First-principles data

compound, symmetry, system, functional, remark, result, experiment
Au2 Pd1 Zn2, R-3m, pressurized to 6 GPa, DFT-HSE06, -, density of states within about 0.2 eV of the Fermi level 0.186 states/eV per atom, -
Al2 Cu1, I4_1/amd, -, DFT-r2SCAN, -, density of states within about 0.2 eV of the Fermi level 0.311 states/eV per atom, -
Cu2 Fe3 Ir1 Rh2, Fmmm, -, DFT (LDA), -, density of states within about 0.2 eV of the Fermi level 0.946 states/eV per atom; spin polarisation near the Fermi level -17.96 %; largest spin moment on one atom 2.845 μB, -
Co3AuAl4, P3m1, -, v2-sregTM, -, density of states within about 0.2 eV of the Fermi level 0.612 states/eV per atom; spin polarisation near the Fermi level -37.92 %; largest spin moment on one atom 1.631 μB, -
Sr4Cd3Ga, Pmm2, -, r²SCAN+SOC, -, density of states within about 0.2 eV of the Fermi level 0.832 states/eV per atom, -
Cd1 Mo1 N2, P6_3mc, lattice fixed to that of ZnMoN2, DFT-r2SCAN, -, density of states within about 0.2 eV of the Fermi level 0.051 states/eV per atom, -
ZrPd2Ga, P63/mmc, -, TPSS, -, density of states within about 0.2 eV of the Fermi level 0.608 states/eV per atom, -
Li8Sn, I4/mmm, -, optB88-vdW, -, density of states within about 0.2 eV of the Fermi level 0.362 states/eV per atom, -
As1 Cu1 Hf1 Si1, P4/nmm, "(100) surface plane, thickness t = 7.2 Å", DFT-r2SCAN, -, density of states within about 0.2 eV of the Fermi level 0.409 states/eV per atom, -
Ge1 Hf1 S1, P4/nmm, "(100) surface plane, thickness t = 9.0 Å", DFT-r2SCAN, -, density of states within about 0.2 eV of the Fermi level 0.278 states/eV per atom, -
Fe2 Pt1, I4_1/amd, "(001) surface plane, thickness t = 11.3 Å", EV93, -, density of states within about 0.2 eV of the Fermi level 0.907 states/eV per atom; spin polarisation near the Fermi level -74.42 %; largest spin moment on one atom 3.010 μB, -
La2 Ni1 Zn1, R3m, -, DFT-PBEsol, -, density of states within about 0.2 eV of the Fermi level 0.897 states/eV per atom; mean Fermi velocity 2.641 10⁵ m/s; shear modulus (Hill average) 12.48 GPa; Young's modulus (Hill average) 32.86 GPa; elastic constant C11 76.06 GPa; elastic constant C12 54.23 GPa, -
palladium monogermanide, P2_13, lattice fixed to that of NiGe, r²SCAN+SOC, "doubtful: the average over energy may be far from the value at the Fermi level itself, and can even change the other way", density of states within about 0.2 eV of the Fermi level 0.227 states/eV per atom, -
Co3 Cu1, P4/mmm, -, PBEsol+SOC, -, "density of states within about 0.2 eV of the Fermi level 1.127 states/eV per atom; largest spin moment on one atom 1.603 μB; largest orbital moment on one atom, in size 0.083 μB", -
ordered Mg0.5Zn0.5RuGa, P-3m1, -, DFT-r2SCAN, -, "density of states within about 0.2 eV of the Fermi level 0.429 states/eV per atom; Drude plasma energy (mean over directions) 4.599 eV; Drude plasma energy (in the basal plane) 5.285 eV; Drude plasma energy (along c) 2.756 eV; resistivity times mean free path, ρλ (mean over directions) 13.61 10⁻¹⁶ Ω m²; resistivity times mean free path, ρλ (in the basal plane) 10.55 10⁻¹⁶ Ω m²", -
Ga2 Pu1, P6/mmm, +2.25% isotropic strain within the (11-20) plane, WC, -, density of states within about 0.2 eV of the Fermi level 1.925 states/eV per atom; mean Fermi velocity 1.462 10⁵ m/s; spin polarisation near the Fermi level 69.25 %; largest spin moment on one atom 5.000 μB, -
Cu2 V1, P6/mmm, "(10-10) surface plane, thickness t = 17.9 Å", DFT-PBEsol, -, density of states within about 0.2 eV of the Fermi level 0.736 states/eV per atom, -
Al2 Fe1 Ir2 Pd1 Ti2, P-4m2, "+2% (001) biaxial strain, out-of-plane dimension fixed", HSE12s, -, density of states within about 0.2 eV of the Fermi level 0.376 states/eV per atom; spin polarisation near the Fermi level 25.57 %; largest spin moment on one atom 3.034 μB, -
C3 Nb2 Zr2, C2/m, "(001) surface plane, thickness t = 16.0 Å", DFT-PBEsol, -, density of states within about 0.2 eV of the Fermi level 0.528 states/eV per atom, -
WGe2, I4/mmm, "+2% biaxial strain in the (001) plane, other dimensions held", WC+SOC, -, density of states within about 0.2 eV of the Fermi level 0.285 states/eV per atom; mean Fermi velocity 4.011 10⁵ m/s, -
manganese aluminium boride MAB phase, -, +2.4% isotropic strain within the (100) plane, DFT-r2SCAN, -, density of states within about 0.2 eV of the Fermi level 0.342 states/eV per atom; spin polarisation near the Fermi level 68.93 %; largest spin moment on one atom 0.567 μB, "unstrained Mn2AlB2 (Cmmm): ordered moment = 0.71 μB (for Mn, at 1.6 K, by neutron diffraction)"
C2 Si1 W1, Pmn2_1, -, DFT (LDA), -, density of states within about 0.2 eV of the Fermi level 0.493 states/eV per atom, -
Au2 Sc1 Si2 Y1, P3m1, lattice fixed to that of YScAu2Ge2, DFT-PBEsol, "doubtful: the average over energy may be far from the value at the Fermi level itself, and can even change the other way", density of states within about 0.2 eV of the Fermi level 0.302 states/eV per atom, -
CaAg2GeS4, I-42m, "-1.5% uniaxial strain along [001], other dimensions held", vdW-DF3-opt1, -, density of states within about 0.2 eV of the Fermi level 0.016 states/eV per atom, -
Ge1 La1 P1 Pd1, P4/nmm, "(100) surface plane, thickness t = 12.5 Å", v2-sregTM, -, density of states within about 0.2 eV of the Fermi level 0.516 states/eV per atom, -
Au1 Ca1 Si2, P6_3/mmc, -, r²SCAN+rVV10, -, density of states within about 0.2 eV of the Fermi level 0.244 states/eV per atom, -
Mo1 Nb1 Ti1 Zn1, P4mm, -, rVV10, -, density of states within about 0.2 eV of the Fermi level 0.902 states/eV per atom; mean Fermi velocity 2.716 10⁵ m/s, -
Mo2V2C3, R3m, at 12 GPa, DFT-PBEsol, -, density of states within about 0.2 eV of the Fermi level 0.550 states/eV per atom, -
ZrTiSe3Te, P3m1, -, rVV10, -, density of states within about 0.2 eV of the Fermi level 0.273 states/eV per atom; shear modulus (Hill average) 21.01 GPa; Young's modulus (Hill average) 52.32 GPa; elastic constant C11 94.75 GPa; elastic constant C12 23.01 GPa; elastic constant C13 12.93 GPa, -
germanium(II) telluride, I4/mmm, -, LAK, -, density of states within about 0.2 eV of the Fermi level 0.245 states/eV per atom; mean Fermi velocity 7.747 10⁵ m/s, -
ZrNbV2Ge2, P4mm, -, DFT-PBEsol, -, density of states within about 0.2 eV of the Fermi level 0.453 states/eV per atom, -
Ge1 In2 Ni3, P6/mmm, -0.8% isotropic strain within the (11-20) plane, DFT-PBEsol, -, "density of states within about 0.2 eV of the Fermi level 0.562 states/eV per atom; energy relative to the unstrained cell 1.314 meV/atom; mean in-plane stress, positive in tension -1.627 GPa", -